K2PtC2 (P-3m1) was studied in GW (G0W0 from HSE06), where its calculated band gap equals 2.51 eV.
rock-salt CaTe (Fm-3m) (at 1 GPa) was studied in GW (G0W0 from PBE), where its calculated band gap equals 2.65 eV. Experiment gives CaTe (Fm-3m) at ambient pressure an optical gap of 4.1 eV.